First-principles data

At the vdW-DF-cx level, Ca4CoCuAg2N2 in I4/mmm (on the lattice of Sr4CoCuAg2N2) shows a magnetization M of 0.1 Bohr magnetons per atom.

At the r2SCAN+SOC level, PdInCu in P2_1/m shows a theoretical VBM–CBM gap of 0.0 eV.

According to r2SCAN with HSE06 band edges, N incorporated on the O sublattice in BeNa2SiO4 in P2_1/c (4e Wyckoff site, (x, y, z) = (0.44, 0.17, 0.93)) (remark: further charges may be stable) has an ε(−/0) − Ev of 3.10 eV and an Ec − ε(−/0) of 3.42 eV.

At the r²SCAN level, CuNbTi in P2_1/m shows a magnetization M of 0.2 Bohr magnetons per atom.

At the HSE06+SOC level, TiS2 in P6_3mc shows an undoped Seebeck coefficient α at 600 K (scattering rate ∝ DOS) of 538 μV/K and an undoped Seebeck coefficient α at 900 K (scattering rate ∝ DOS) of 360 μV/K.

According to r2SCAN+U, Li2CoCl4 in P2/m has an average Li Bader charge of 0.92 e, an average Co Bader charge of 1.27 e and an average Cl Bader charge of -0.77 e.

At the r²SCAN level, PdSr in Pm-3m shows a B0 of 48 GPa.

At the DFT-LDA level, θ-Al2O3 ((001)-plane biaxial strain: -1%) shows a mean atomic volume of 9 A^3/atom. Experimentally, unstrained Al2O3 (C2/m) has a volume of 9.37 Å³/atom (diffraction).

According to r²SCAN, PrTmS3 in P21/m (remark: 4f levels left out) has a theoretical VBM–CBM gap of 0.9 eV.

According to HSE06+SOC, holes in SrYSi4N7 in P63mc has a highest power factor normalised by the relaxation time at 600 K of 29 ×10¹⁰ W/(m K² s) and a highest power factor normalised by the relaxation time at 900 K of 37 ×10¹⁰ W/(m K² s).

According to r2SCAN+U, KMnCl3·2H2O in P-1 has a linear pressure coefficient of Eg of 103 meV/GPa, a theoretical band gap volume deformation potential of -1.95 eV, a theoretical volume deformation potential of the minimum direct band gap of -1.86 eV, a d ln M/d ln V of 0.00 and a bulk modulus of 18.9 GPa.

According to r²SCAN, IrCa2N2 in I4/mmm has a magnetization M of 0.0 Bohr magnetons per atom.